niobium(IV) selenide (NbSe2) (P63/mmc)
functional: LDA
atomic volume: 20 Å³ per atom
measured: volume 21.44 Å³/atom (diffraction)

B2NP (Cm), -0.75% uniaxial deformation along [010]
functional: r²SCAN+D3(BJ)
atomic volume: 10 Å³ per atom

γ-magnesium silver antimonide
functional: PBEsol
atomic volume: 23 Å³ per atom
measured: MgAgSb (I-4c2): volume 22.27 Å³/atom (diffraction)

SSeZr (P3m1)
functional: PET-OMAD-S+D3(BJ) (machine-learned potential)
atomic volume: 22 Å³ per atom

I6MgPd (P312)
functional: optB86b-vdW
atomic volume: 36 Å³ per atom

GeHf2 (I4/mcm)
functional: LDA
atomic volume: 18 Å³ per atom

B2CMoTc (P63mc)
functional: r2SCAN
atomic volume: 10 Å³ per atom

AlLaSi2 (P-3m1)
functional: PBEsol
atomic volume: 21 Å³ per atom
measured: volume 21.80 Å³/atom (diffraction)